1. zinc-blende InP in F-43m, interstitial Ag, in the growth that favours it most: r²SCAN+rVV10 with HSE06 band edges defect formation energy at the valence band maximum (q = +1) 0.60 eV, defect formation energy at the valence band maximum (q = 0) 2.01 eV
2. monoclinic ordered In0.75Al0.25N in Cm: DFT (r2SCAN) root-mean-square displacement of indium atoms along a at 298 K 0.070 Å, √⟨u_b²⟩ of In at 298 K 0.069 Å, root-mean-square displacement of indium along the c axis at 298 K 0.069 Å, root-mean-square displacement of aluminum atoms along a at 298 K 0.065 Å, √⟨u_b²⟩ of Al at 298 K 0.068 Å, root-mean-square displacement of aluminum along the c axis at 298 K 0.065 Å
3. hexagonal SrO in P63/mmc, (11-20) in-plane biaxial strain of +2%, no out-of-plane cell relaxation: rigid-ion Morse (force field) strain energy 7.601 meV/atom, average in-plane normal stress (+ tensile, − compressive) 3.386 GPa
4. rhombohedral NbV2C2 in R-3m, P at an interstitial site (P_i): DFT (r2SCAN) binding energy E_b of one inserted P atom -0.73 eV, ΔV_rel(P_i) 12.5 Å³, M_tot(host cell + one P atom) − M_tot(host cell) 0.00 μB
5. orthorhombic ordered Cd0.75Hg0.25Te in Pmm2: hybrid DFT (HSE06) calculated smallest direct gap 1.061 eV, direction-averaged hole mass m_h (harmonic mean) 0.174 m_0; vs measured: Cd0.75Hg0.25Te (alloy, F-43m): optical gap = 1.15 eV (film, electrodeposited as x = 0.72, annealed at 300 C with Hg loss, optical absorption)
6. cubic Ti3Ga2N in P4132: DFT (LDA) (remark: doubtful: it includes the strain energy of another functional's geometry) ΔE_f -1.12 eV per atom
7. non-crystalline Te0.3Sb0.26As0.23Ge0.21: r²SCAN with HSE06's shift (remark: a learned potential made the glass; this method failed a lab check: Tauc gap, between like materials) calculated Tauc band gap 0.433 eV
8. orthorhombic La2Rh2In in Immm: DFT (r2SCAN) principal component of the electric field gradient at the indium site 15.3 ×10²¹ V/m², EFG asymmetry parameter η at the In site 0.40, magnitude of the In quadrupole coupling constant 286 MHz, highest nuclear quadrupole resonance frequency of indium 47.0 MHz
9. orthorhombic FeCo2 in Fmmm: DFT (r2SCAN) modulus of elasticity in shear 111 GPa, Young's modulus E 281 GPa
10. defect chalcopyrite CdAl2Te4, Te-on-Cd antisite (Te_Cd), optimal growth conditions for forming the defect: r²SCAN+rVV10 with HSE06 band edges (remark: further charges may be stable) defect formation energy at the valence band maximum (q = +2) 0.30 eV, defect formation energy at the valence band maximum (q = +1) 0.54 eV, defect formation energy at the valence band maximum (q = 0) 1.25 eV, defect formation energy at the valence band maximum (q = -1) 2.89 eV, defect formation energy at the valence band maximum (q = -2) 4.46 eV
11. cubic Kr in Fm-3m, (111) biaxial strain, ε = +2%: DFT (LDA) electron effective mass 0.52 m_0; vs measured: unstrained Kr (solid, Fm-3m): electron mass = 0.5 m_e (from Wannier series of methyl iodide impurity, impurity absorption spectra)
12. tetragonal HfO2: DFT (PBEsol) (remark: doubtful: two programs disagree under PBEsol) lattice thermal conductivity (κ_xx + κ_yy + κ_zz)/3 at 300 K 4.599 W/(m·K), lattice contribution to the thermal conductivity normal to the c axis at 300 K 4.943 W/(m·K), isotopically pure lattice thermal conductivity κ_pure at 300 K, averaged over x, y and z 4.603 W/(m·K); vs measured: HfO2 (phase not stated): thermal conductivity = 1.1 W/(m K) (298 K), thermal conductivity = 1.7 W/(m K) (typical insulator ceramic)
13. monoclinic Rb2Cu9CdV6O26 in Pm: r²SCAN+U B_0 97 GPa
14. tetragonal CaAu2F12 in P-4m2: r²SCAN+rVV10 band-gap shift per unit pressure -60.6 meV/GPa, calculated band gap volume deformation potential 1.10 eV, calculated hydrostatic deformation potential of the lowest direct gap (dE/d ln V) 1.10 eV, incompressibility K 18.1 GPa
15. orthorhombic CaNi5Zn7 in Imm2: DFT (r2SCAN) elastic modulus c11 214 GPa, elastic modulus c12 78.5 GPa, elastic modulus c13 71.4 GPa, elastic modulus c22 237 GPa, elastic modulus c23 54.3 GPa, elastic modulus c33 235 GPa
16. monoclinic BP4S3Br3 in P21/m: r²SCAN+rVV10 modulus of elasticity in shear 8.7 GPa, Young's modulus E 21.3 GPa, ν 0.22, ρ 2.82 g/cm3, incompressibility K 12.3 GPa, universal elastic anisotropy index 0.51
17. MgCo2B2 in I4/mmm: HSE12s (remark: without LO-TO splitting) highest phonon wavenumber at q = 0 (without LO–TO splitting) 590 cm⁻¹
18. orthorhombic HfRhPdAu in Pmmm: DFT (r2SCAN) (remark: metallic, and in good metals electrons carry most of the heat) Pugh ratio (K/G) 2.21, compressional wave velocity 4.67 km s⁻¹, sound velocity v_T (shear mode) 2.48 km s⁻¹, Debye sound velocity v_D 2.77 km s⁻¹, Debye temperature (Θ_D) 327 K, minimal lattice thermal conductivity (k_min) 0.84 W/(m·K)
19. rhombohedral BiScO3 in R3c, calculated at 300 K: DFT (r2SCAN) median mean free path of heat-carrying phonons 33 nm, thermal-conductivity-weighted median phonon group velocity 2.3 km s⁻¹, median heat-carrier lifetime 13 ps
20. chalcopyrite AgAlSe2, Ho on Ag's site, in the growth that favours it most: r²SCAN with HSE06 band edges (remark: further charges may be stable) midgap formation energy 1.86 eV
21. rock-salt LiCl, Schottky pair: DFT (r2SCAN) formation energy E_f with isolated, fully charged constituents 1.45 eV
22. LiSrGaN2 in C2/m: an estimate of Ce³⁺'s light (r²SCAN+U ΔSCF and a learned potential's force constants) estimated Ce³⁺ Stokes shift 0.21 eV, estimated bandwidth of each component of the Ce³⁺ emission doublet at 300 K 186 meV
23. Bi2Te3-type In2Te3, ultrathin sheet, number of layers: 1: optB88-vdW cleavage energy E_cl 0.44 J m⁻²
24. hexagonal U2Cr30P19 in P-6: DFT (r2SCAN) N(E_F) including spin-orbit coupling 0.56 per eV per atom
25. orthorhombic La5Ni2Ag2In2 in Pbam: DFT (PBE) largest atomic spin magnetic moment 0.000 μB
26. orthorhombic YPtIn2 in Cmcm: DFT (r2SCAN) width of the hyperbolic frequency range 0.00 eV, interband ε_2 averaged over 800–2500 nm 27
27. tetragonal KY2Ti2O5S2 in P4/mmm: DFT (r2SCAN) DOS at E_F 0.21 per eV per atom
28. CaPbBr4 in P2/m: r²SCAN+rVV10 hull distance 20 meV/atom, energy of cohesion 3.53 eV per atom, ρ 4.66 g/cm3, formation energy with SOC -1.607 eV per atom
29. rhombohedral Cu2NiSn in R3m: MS1 (remark: doubtful: it includes the strain energy of another functional's geometry) ΔE_f -0.02 eV per atom; vs measured: Cu2NiSn (alloy, Fm-3m): formation enthalpy = -56.39 kJ/mol (298 K, tin solution drop calorimetry)
30. tetragonal NdFeSi in P4/nmm: DFT (r2SCAN) (remark: 4f moments left out) logarithmic volume derivative of the magnetic moment 0.80, incompressibility K 78.0 GPa
31. Cu3Au-type Pt3Pb: r²SCAN + spin-orbit coupling (remark: The undoped crystal's own electrons and holes change the coefficient by 10 μV/K or more up to 10²¹ per cm³ at 300 K, up to 10²¹ at 600 K and up to 10²¹ at 900 K, and the second set's often at heavier doping and lower temperature too. Those values hang on the overlap, and on giving electrons and holes the same relaxation time. HSE06 gives these bands no gap) intrinsic conductivity normalised by the relaxation time τ at 300 K 56 ×10¹⁸ per Ω m s, intrinsic conductivity normalised by the relaxation time τ at 600 K 61 ×10¹⁸ per Ω m s, intrinsic conductivity normalised by the relaxation time τ at 900 K 70 ×10¹⁸ per Ω m s
32. monoclinic CsAgCl4 in C2/c: r²SCAN+rVV10 ρ 3.62 g/cm3, signed distance to the hull of all other phases (positive above) 55 meV/atom, energy of cohesion 2.69 eV per atom